We ran r2SCAN on tetragonal CoPt12In3 [P4/mmm] and found that its N(EF) is 0.79 per eV per atom.
When CaFe2O4-type BaEr2O4 is calculated with r2SCAN, the B/G is 1.94, the longitudinal speed of sound is 5.17 km s⁻¹, the S-wave velocity VS is 2.86 km s⁻¹, the average sound speed v_avg is 3.18 km s⁻¹, the characteristic Debye temperature Θ is 383 K and the κL,min is 0.99 W/mK.
We ran r2SCAN+U on rhombohedral SrCo3(CO3)4 [R3] and found that its average net Bader charge per Sr atom is 1.68 e, its average net Bader charge per Co atom is 1.51 e, its average net Bader charge per C atom is 2.38 e and its average net Bader charge per O atom is -1.31 e.
When the 99Ru Mössbauer spectrum of Mg2RuIr5B2 [P4/mbm] is calculated with r2SCAN, the ruthenium isomer shift referenced to metallic ruthenium is -0.01 mm/s, the Ru quadrupole interaction eQV_zz is 0.29 mm/s, the main component Vzz of the EFG tensor at Ru is 3.73 ×10²¹ V/m² and the quadrupole asymmetry parameter for ruthenium is 0.00.
When orthorhombic BaAgIn2Ge [Imm2] is calculated with r2SCAN, the main component Vzz of the EFG tensor at Ba is 3.06 ×10²¹ V/m², the quadrupole asymmetry parameter for barium is 0.03, the Ba quadrupolar coupling magnitude is 17.5 MHz, the highest nuclear quadrupole resonance frequency of barium is 8.73 MHz, the main component Vzz of the EFG tensor at Ag is -4.73 ×10²¹ V/m² and the quadrupole asymmetry parameter for silver is 0.99.
We ran r2SCAN on tetragonal BaSrCa2Pt [P4/mmm] and found that its interband imaginary permittivity ε″ at 3 eV is 4.7 and its interband imaginary permittivity ε″ at 5 eV is 2.6.
When NbVO5 [P4/nmm] (+1% uniaxial strain along [001]) is calculated with r2SCAN (remark: doubtful), the hole effective mass (harmonic mean over directions) is 2.062 m0.
We ran r2SCAN on the (10-12) surface of CaPdTeO6 [P-31c] (ending in 2 O over 2 O and PdTe, from the bulk band edges) and found that its surface ionization potential is 7.36 eV.
We ran r2SCAN on orthorhombic Pt2In2Ga [Immm] and found that its bare Drude plasma energy is 6.82 eV, its lowest unscreened intraband plasma energy over electric-field directions is 5.47 eV, its lowest-energy plasmon is 13.87 eV, its Q_LSP (−ε′/ε″) at 633 nm is 0.40, its solar absorptance of an opaque sample is 36 % and its VLT (10 nm film) is 34 %.
We ran an optimally tuned hybrid with spin-orbit coupling on tetragonal CuInTe2 (copper indium telluride) [I-42d] and found that its calculated band gap Eg is 0.89 eV. In experiments on CuInTe2 (I-42d), the band gap is 1.06 eV.
When tetragonal HfPt5Si [P4/mmm] is calculated with r2SCAN, the mean imaginary part of the interband dielectric function from 800 to 2500 nm is 15.
When monoclinic K2NbBr2Cl4 [C2/m] is calculated with r2SCAN+rVV10, the m*_DOS (electrons) is 1.5 m0, the electron effective density of states (Nc) at 300 K is 4.7e+19 per cm³, the energy distance to the next-lowest conduction band with the same spin orientation is 0.04 eV, the ΔE from CBM to opposite-spin CBM is 0.45 eV, the effective hole mass is 1.8 m0 and the hole density-of-states effective mass is 1.1 m0.
We ran r2SCAN on Ti(PO4)F [C2/c] and found that its mean Ti on-site force constant is 395 N/m, its mean P on-site force constant is 963 N/m, its mean O on-site force constant is 352 N/m and its mean F on-site force constant is 130 N/m.
We ran optPBE-vdW on trigonal HfCr2SiC4 [P3m1] and found that its frequency of the lowest Γ-point optical mode (negative values denote imaginary frequencies) is 80.95 cm-1.
When monoclinic Ni5B2 [C2/c] is calculated with r2SCAN, the interband imaginary permittivity ε″ at 3 eV is 11 and the interband imaginary permittivity ε″ at 5 eV is 8.1.
When tetragonal Ca2LaSiN [P4/mmm] is calculated with r2SCAN, the main component Vzz of the EFG tensor at Ca is -8.57 ×10²¹ V/m², the quadrupole asymmetry parameter for calcium is 0.01, the Ca quadrupolar coupling magnitude is 8.45 MHz, the highest nuclear quadrupole resonance frequency of calcium is 1.81 MHz, the main component Vzz of the EFG tensor at La is -27.8 ×10²¹ V/m² and the quadrupole asymmetry parameter for lanthanum is 0.00.
We ran r2SCAN+rVV10 on triclinic Ag2AsPS4 [P1] and found that its elastic modulus c24 is 4.7 GPa, its elastic modulus c25 is 2.3 GPa, its elastic modulus c26 is -4.0 GPa, its elastic modulus c34 is -0.6 GPa, its elastic modulus c35 is -0.7 GPa and its elastic modulus c36 is -5.3 GPa.
When rhombohedral Mn6MoO12 [R-3] is calculated with r2SCAN, the largest site-resolved magnetic moment is 3.28 Bohr magnetons, the net magnetization is 0.00 T and the energy by which FM order is favored over the best competing order is -6 meV per magnetic atom.
We ran r2SCAN+rVV10 with HSE06 band edges on N on O's site in PdSeO3 [C2/m] (site 4i at 0.11 0 0.87) and found that its 0–0 transition energy for hole capture starting from charge state -1 is 1.79 eV, its lattice relaxation energy for hole capture by the -1 charge state is 0.46 eV, its average phonon energy for hole capture in charge state -1 is 65 meV, its S (Huang–Rhys, lower bound) for h⁺ capture at q = -1 is 7.1 and its photoluminescence peak energy for radiative recombination of a valence-band hole with the defect in charge state -1 is 1.33 eV.
When trigonal LaMgPd2P2 [P-3m1] is calculated with r2SCAN, the plasma frequency is 3.8 eV, the rms electron speed at EF is 0.52 ×10⁶ m/s, the logarithmic moment ωln of the Eliashberg function is 8.2 meV, the Allen–Dynes root-mean-square phonon frequency ω2 is 15 meV, the λ⟨(ħω)²⟩ is 150 meV² and the phonon energy at which the cumulative electron-phonon coupling λ(ω) reaches half its total is 7.2 meV.
We ran r2SCAN+U on TlMn3(CO3)4 [R32] and found that its formation energy per atom is -1.68 eV per atom.
When rhombohedral Y3Ni8Rh [R-3m] is calculated with r2SCAN, the plasma frequency is 2.87 eV, the root mean square (RMS) electron velocity on the Fermi surface is 2.50 ×10⁵ m/s, the ρ0 × λ is 16.1 ×10⁻¹⁶ Ω m², the lowest plasma frequency ωp is 2.54 eV, the max. plasma freq. is 3.02 eV and the ρλ along the most favorable axis is 14.9 ×10⁻¹⁶ Ω m².
When rhombohedral Sr2AuP [R3m] (with the lattice vectors of Ba2AuP) is calculated with GW (G₀W₀@r2SCAN), the calculated smallest valence-to-conduction band gap at the same k-point is 1.649 eV.
We ran r2SCAN+rVV10 on triclinic RbAg2IrCl8 [P-1] and found that its Cl 3p orbital occupancy per atom is 5.4 and its EF-referenced center of mass of the occupied Cl 3p partial DOS is -2.80 eV.
We ran r2SCAN on tetragonal Sc5AuAl4 [P4/mmm] and found that its N(EF) is 0.50 per eV per atom.
We ran r2SCAN on Pt12Ga3Sn [P4/mmm] and found that its average volume of platinum atoms by Bader partitioning is 16.7 Å³, its average volume of gallium atoms by Bader partitioning is 10.3 Å³ and its average volume of tin atoms by Bader partitioning is 13.3 Å³.
When tetragonal Ca2Au4InGe3 [P-4m2] is calculated with r2SCAN, the Ge 4s orbital occupancy per atom is 1.6, the EF-referenced center of mass of the occupied Ge 4s partial DOS is -8.68 eV, the Ge 4p orbital occupancy per atom is 3.3 and the EF-referenced center of mass of the occupied Ge 4p partial DOS is -3.33 eV.
When tetragonal SrAg2SnSe4 [I-42m] is calculated with TASK, the calculated smallest valence-to-conduction band gap at the same k-point is 1.078 eV.
We ran r2SCAN on hexagonal YCo3GeB [P6/mmm] (remark: metallic, and in good metals electrons carry most of the heat) and found that its B/G is 1.66, its longitudinal speed of sound is 6.48 km s⁻¹, its S-wave velocity VS is 3.74 km s⁻¹, its average sound speed v_avg is 4.16 km s⁻¹, its characteristic Debye temperature Θ is 534 K and its κL,min is 1.4 W/mK.
We ran r2SCAN on orthorhombic Cu3GaO3 [Immm] and found that its net spin moment is 0.00 μB/atom.
When triclinic In2F3 [P-1] is calculated with r2SCAN, the elastic modulus c11 is 69.1 GPa, the elastic modulus c12 is 34.9 GPa, the elastic modulus c13 is 15.6 GPa, the elastic modulus c22 is 57.7 GPa, the elastic modulus c23 is 24.5 GPa and the elastic modulus c33 is 58.2 GPa.
We ran r2SCAN+rVV10 on triclinic C18H20Cd2N10O12 [P-1] and found that its B/G is 2.65, its longitudinal speed of sound is 4.39 km s⁻¹, its S-wave velocity VS is 2.20 km s⁻¹, its average sound speed v_avg is 2.47 km s⁻¹, its characteristic Debye temperature Θ is 348 K and its κL,min is 1.1 W/mK.